DFT results

With HSE06, we obtain for Cd4Te3S [Pmn21] an electronic part of the relative permittivity (ε$_{el}$) of 6.52, an index of refraction of 2.55, a birefringence Δn of 0.027, a reflectance R (hν < E$_{g}$) of 0.191 and an electronic polarisability of 39.5 Å³ per formula unit.
Calculations on MgSn$_{4}$ZnO$_{6}$ [#8] with LDA yield a harmonic average of the effective mass of holes over crystal directions of 0.634 m0.
With r2SCAN+rVV10, we obtain for MgInSb [#62] (at T = 300 K) a median mean free path Λ of thermal energy carriers of 10 nm, a median group velocity of heat-carrying phonons of 1.4 km s⁻¹ and a median phonon scattering time for heat-carrying modes of 7.9 ps.
Calculations on RbPa$_{2}$Br$_{8}$ [#2] with r2SCAN+rVV10 yield an effective density of states in the valence band at 300 K of 3.4e+20 cm^-3 and a splitting between the top valence band and the next same-spin band of 0.26 eV.
Calculations on Fe3GaN [Cmcm] (+0.5% biaxial strain in the (001) plane) with r²SCAN yield a mean atomic volume of 10.9 Å³/atom.
With r2SCAN+rVV10, we obtain for K$_{2}$NaInP$_{2}$ [#72] an E$_{hull}$ of 0.0 meV/atom, a cohesive energy (E$_{coh}$) of 2.70 eV per atom and a theoretical density of 2.86 g/cm^3. Measurements on K2NaInP2 (phase not stated) find a density of 2.813 g/cm³ (orthorhombic, X-ray density).
Calculations on Ca$_{5}$P$_{3}$ [#12] with r2SCAN+rVV10 yield a theoretical density of 2.46 g/cm^3, an energy above the lowest-energy combination of other phases of -33 meV/atom, a cohesive energy (E$_{coh}$) of 4.01 eV per atom and a Fermi-level density of states of 0.04 per eV per atom.
Calculations on Ni$_{2}$FeS$_{4}$ [#227] with r²SCAN yield a 11 component of the elastic stiffness tensor in Voigt notation of 131 GPa, a 12 component of the elastic stiffness tensor in Voigt notation of 67.7 GPa and a 44 component of the elastic stiffness tensor in Voigt notation of 42.4 GPa.
Calculations on glassy Si$_{0.69}$Y$_{0.31}$O$_{1.39}$N$_{0.3}$ with a learned potential yield a mass per unit volume of 3.364 g/cm^3, a number density of 74.317 atoms/nm³ and a cation coordination number (average) of 4.744.
With PET-OMAD-S (machine-learned potential), we obtain for La$_{3}$Rh$_{4}$Ge$_{4}$ [#71] ((001) plane strained biaxially by -3%) a mean atomic volume of 19.3 Å³/atom.
With r²SCAN, we obtain for Zr4SnC2Bi [P-6m2] an optical reflectivity R at 450 nm of 45 %, an optical reflectivity R at 550 nm of 50 %, an optical reflectivity R at 633 nm of 48 % and an optical reflectivity R at 650 nm of 49 %.
With r²SCAN, we obtain for the (10$\bar{1}$0) surface of CaPd$_{2}$Al$_{3}$ [#191] (terminated by 2 Al, with Pd beneath) an E$_{vac}$ − E$_{F}$ of 4.47 eV.
Calculations on BiO$_{2}$ [#136] with r²SCAN yield a mean atomic volume of 15.4 Å³/atom. Experimentally, BiO2 (P21/m) has a volume of 23.80 Å³/atom (298 K, diffraction).
With PBEsol, we obtain for Ba5SrSSe3Te2 [Cm] a harmonic average of the effective mass of holes over crystal directions of 0.439 m0, a Voigt–Reuss–Hill shear modulus of 21.88 GPa, a Young's modulus (Voigt–Reuss–Hill average) of 55.13 GPa, a Γ-point frequency of the computational cell's topmost phonon branch of 166.8 cm^-1, a Ba$_{6}$SSe$_{3}$Te$_{2}$–Sr$_{6}$SSe$_{3}$Te$_{2}$ mixing energy (C2/m endmembers as reference) of 2.414 meV/atom and a Poisson's ratio ν$_{H}$ in the Hill approximation of 0.260.
With r²SCAN, we obtain for beta-pyrochlore RbOs$_{2}$O$_{6}$ an electronic density of states at the Fermi level N(E$_{F}$) of 0.25 per eV per atom.
Calculations on YHfGe [#139] with r²SCAN yield a ⟨ε$_{2}$^inter⟩ (800–2500 nm) of 19.
Calculations on brannerite-type MnV$_{2}$O$_{6}$ [#12] with r2SCAN+U yield a V$_{zz}$(Mn) of -4.84 ×10²¹ V/m², an EFG asymmetry parameter η at the Mn site of 0.96, an absolute value of eQV_zz/h at the manganese nucleus of 38.6 MHz, a Mn NQR frequency ν$_{NQR}$ (highest line) of 10.3 MHz, a V$_{zz}$(V) of 5.15 ×10²¹ V/m² and an EFG asymmetry parameter η at the V site of 0.33.
Calculations on SrNiPdSb$_{2}$ [#129] with r²SCAN yield an unscreened Drude plasma energy of 3.95 eV, a smallest principal Drude plasma energy ħω_p of 1.96 eV, a lowest plasmon energy of 13.90 eV, a plasmonic figure of merit −ε′/ε″ at 633 nm of 0.38, a solar absorptance at zero transmittance of 42 % and a luminous transmittance T$_{lum}$ for a 10 nm thin film of 49 %.
With r²SCAN, we obtain for LiPdIO$_{6}$ [#163] a ΔE$_{f}$ of -0.70 eV per atom.
Calculations on Sc6Sb2TeSe3 [C2/m] with r²SCAN yield a partial DOS of Sc 3d states at E$_{F}$ per eV and Sc atom of 0.84, a partial DOS of Sb 5s states at E$_{F}$ per eV and Sb atom of 0.004, a partial DOS of Sb 5p states at E$_{F}$ per eV and Sb atom of 0.092, a partial DOS of Te 5s states at E$_{F}$ per eV and Te atom of 0.005, a partial DOS of Te 5p states at E$_{F}$ per eV and Te atom of 0.067 and a partial DOS of Se 4p states at E$_{F}$ per eV and Se atom of 0.040.
With r2SCAN+D3(BJ), we obtain for NaCdBi [#216] a ΔE$_{f}$ of -0.30 eV per atom.
Calculations on LaZn$_{3}$Ge [#63] with r²SCAN yield a volume-specific absorption cross-section σ$_{abs}$/V of a small sphere in H₂O (400–700 nm) of 13 μm²/μm³ and a volume-specific absorption cross-section σ$_{abs}$/V of a small sphere in H₂O (700–1350 nm) of 5.7 μm²/μm³.
With r²SCAN, we obtain for Pd3InSi4 [P6/mmm] a theoretical density of 5.60 g/cm^3, an energy above the lowest-energy combination of other phases of 314 meV/atom, a cohesive energy (E$_{coh}$) of 4.28 eV per atom and a Fermi-level density of states of 0.24 per eV per atom.
Calculations on CaPtO$_{3}$ [#63] (temperature: 300) with Boltzmann equation in PET-MAD, on a structure that the potential relaxed and DFT didn't yield a direction-averaged lattice thermal conductivity at 300 K from the phonon BTE with a machine-learning interatomic potential of 28.07 W/mK, a mean lattice contribution to the thermal conductivity at 300 K with all elements monoisotopic (Boltzmann equation, machine-learnt potential) of 28.51 W/mK, a phonon ⟨Γ/ω⟩ at 300 K (MLIP, BTE) of 0.71 %, an off-diagonal fraction κ$_{OD}$/κ$_{L}$ at 300 K (phonon Boltzmann transport, MLFF) of 0.64 %, a 4ph share of the total scattering rate of heat-carrying phonons at 300 K (phonon BTE with an ML potential) of 5.0 % and a phonon mean-free-path at a normalised accumulated thermal conductivity of 0.5 at 300 K (Peierls–Boltzmann equation, ML interatomic potential) of 48.5 nm.